r²SCAN gives Cm₆HfO₁₂ (space group R3̄) (600 K) a lattice thermal conductivity κL of an individual 100 nm crystallite along the a axis of 2.1 W/m·K, an intragrain lattice thermal conductivity along b for a grain size of 100 nm of 2.1 W/m·K and a c-axis lattice thermal conductivity of a single 100 nm grain of 2.1 W/m·K.

r²SCAN gives As3 Sc4 Se1 (space group Cmmm) a critical temperature for superconductivity with Coulomb parameter μ* = 0.10 of 0.00 K and a critical temperature for superconductivity with Coulomb parameter μ* = 0.16 of 0.00 K.

r²SCAN shifted to the HSE06 gap gives F8 Ge1 Hg1 Li2 (space group C2/m) a b-axis refractive index at 589 nm of 1.48, a refractive index at 589 nm nearly normal to the ab plane of 1.51 and a principal refractive index at 589 nm (4° from a) of 1.57.

mBEEF gives Au1 Ir4 Lu1 (space group F4̄3m) a cell volume per atom of 16.2 Å³/atom.

r²SCAN+rVV10 gives S8 Ta3 W1 (space group Imm2) a formation energy from the elements of -1.13 eV atom⁻¹.

r²SCAN predicts that Ir3 Ni1 (space group C2/m) has a formation energy from the elements of 0.01 eV atom⁻¹.

r²SCAN predicts that Ag2 Ge1 S3 (space group Cmc2₁) has a switching energy barrier ΔE (upper limit) of 127 meV atom⁻¹, an upper bound on the polar well depth of 127 meV atom⁻¹ and an E_nonpolar − E_polar of 127 meV atom⁻¹.

r²SCAN predicts that Zr4TiSiSb2 (space group I4/mcm) has a formation energy from the elements of -0.86 eV atom⁻¹.

r²SCAN+rVV10 gives In1 Sb1 Si2 Te6 (space group P312) a cell volume per atom of 31.9 Å³/atom.

GGA-PBEsol predicts that Co4 Mn1 Nb1 (space group F4̄3m) (superlattice, 1/1 stacking) has a formation energy from the elements of -0.11 eV atom⁻¹.

r²SCAN predicts that Al8 Fe4 Th1 (space group I4/mmm) (remark: metallic, and in good metals electrons carry most of the heat) has an electronic thermal conductivity at 300 K from the Wiedemann–Franz law (PBEsol) of 20 W/m·K, a bulk modulus divided by modulus of rigidity of 1.37, a speed of sound (longitudinal) of 6.39 km/s, a transverse acoustic velocity of 3.89 km/s, a mean sound velocity vm of 4.29 km/s, a θ_Debye of 518 K and a minimal lattice thermal conductivity (k_min) of 1.3 W/m·K.

r²SCAN+rVV10 with HSE06 band edges predicts that Re6Se7I4 (space group R3c) (remark: only lower bounds) has a p-type doping limit above the VBM of 0.19 eV and an n-type doping limit below the CBM of 1.28 eV.

r²SCAN+rVV10 with HSE06 band edges predicts that a film of orthorhombic BaTiO₃(100) on BaWO₄(001) has a valence band offset (BaTiO₃ relative to BaWO₄) of 1.25 eV and a conduction band offset (BaTiO₃ relative to BaWO₄) of -1.46 eV.

r²SCAN+rVV10 predicts that monolayer PbI2 on As(0001) has an unrelaxed work of adhesion of 0.185 J/m², an out-of-plane spacing between the 2D layer and the electrode of 3.56 Å, a contact work function of 4.47 eV and a vacuum-level shift ΔE_vac upon sheet adsorption of -0.134 eV.

HSE predicts that MgFeSiO₄ olivine has a calculated electronic band gap of 3.55 eV.

HSE06 with spin–orbit coupling gives ordered Hg₀.₅Zn₀.₅S (space group Cm) an intrinsic S at T = 900 K (DOS scattering model) of -846 uV/K.

r²SCAN gives Cu2 F2 O1 (space group Fddd) a formation energy from the elements of -1.34 eV atom⁻¹.

Experiment gives CrB2 (P6/mmm) a bulk modulus of 240.2 GPa (single crystal, 300 K, rectangular parallelepiped resonance). DFT-LDA predicts that AlB2-type CrB₂ has a compression modulus of 296 GPa.

r²SCAN+rVV10 gives Cs1 Sb1 Tl1 (space group P1̄) an occupation n_5p per Cs atom of 5.9, a centroid of the occupied Cs 5p PDOS (EF = 0) of -10.03 eV, an occupation n_6s per Tl atom of 1.8, a centroid of the occupied Tl 6s PDOS (EF = 0) of -5.86 eV, an occupation n_6p per Tl atom of 1.6 and an occupation n_5s per Sb atom of 1.7.

r²SCAN gives Cu5 Si1 (space group Amm2) an absorptive part of the interband relative permittivity at 3 eV of 8.8 and an absorptive part of the interband relative permittivity at 5 eV of 6.5.

r²SCAN gives As1 Cl1 Cs2 F6 (space group R3̄m) a ΔE_hull of 21 meV atom⁻¹, a cohesive energy Ec of 3.64 eV atom⁻¹ and a crystallographic density Dx of 3.55 g/cm^3.

r²SCAN+rVV10 gives KPmIn2I6 (space group R3) an in-plane electron effective mass m*ab of 3.5 mₑ and an electron effective mass along c of 1.9 mₑ.

r²SCAN+rVV10 predicts that cubic GeTe(100)/BaZnOS(010) has a work of separation of 0.350 J/m², a shortest interfacial contact distance of 2.64 Å and an interface dipole of 0.122 eV.

PET-OMat-S (machine-learned potential) gives Cs1 O8 S2 V1 (space group C2/m) a GH of 19.85 GPa, an E_Hill of 49.22 GPa, a Poisson's ratio (Hill) of 0.240, a speed of sound (longitudinal, polycrystalline) of 4.277 km/s, a polycrystalline transverse sound velocity of 2.503 km/s and an elastic Debye temperature θD of 325.1 K.

r²SCAN predicts that Cu1 Ga1 Pd2 Sc4 (space group R3̄m) has an occupation n_4s per Ga atom of 1.3, a centroid of the occupied Ga 4s PDOS (EF = 0) of -6.55 eV, an occupation n_4p per Ga atom of 2.8 and a centroid of the occupied Ga 4p PDOS (EF = 0) of -2.35 eV.

r²SCAN predicts that La2Pt4In3 (space group C2/m) has a compression modulus of 97 GPa.

r²SCAN+rVV10 predicts that Zr5Te6 (space group P63/mmc) has an energy per unit area required to peel a layer from the bulk of 28.3 meV/Å^2 and an exfoliation energy E_exf (dispersion term omitted) of 8.4 meV/Å^2.

GGA-PBEsol predicts that Pd2Al (space group Cmc21) has a cell volume per atom of 14.7 Å³/atom.

r²SCAN predicts that the (101) surface of Ca2Ni3Si5 (space group Ibam) (no spin) has a surface energy σ of 1.26 J/m².

r²SCAN+rVV10 gives F8 In1 Zn2 (space group P1̄) a hole effective mass at 20° from [11̄0] of 3.5 mₑ, a hole effective mass at 5° from [111] of 4.5 mₑ and a hole effective mass at 22° from [110] of 21 mₑ.

r²SCAN with spin–orbit coupling predicts that ordered Mg₀.₅Hg₀.₅Te (space group Pmn2₁) (remark: The undoped crystal's own electrons and holes change the coefficient by 10 μV/K or more up to 10¹⁸ per cm³ at 900 K, and the second set's often at heavier doping and lower temperature too. Those values hang on the gap, and on giving electrons and holes the same relaxation time. r2SCAN usually makes a gap too narrow. HSE06 gives these bands a gap of 1.14 eV) has an intrinsic S at T = 600 K (DOS scattering model) of -697 uV/K and an intrinsic S at T = 900 K (DOS scattering model) of -462 uV/K.

r²SCAN with HSE06 band edges gives Hg-site La in Be1 Hg1 S2 (space group I4̄2d) (optimal growth conditions for forming the defect) (remark: further charges may be stable) a ΔEf(q = +1) with the Fermi energy at the VBM of 0.20 eV and a ΔEf(q = -1) with the Fermi energy at the VBM of 4.92 eV.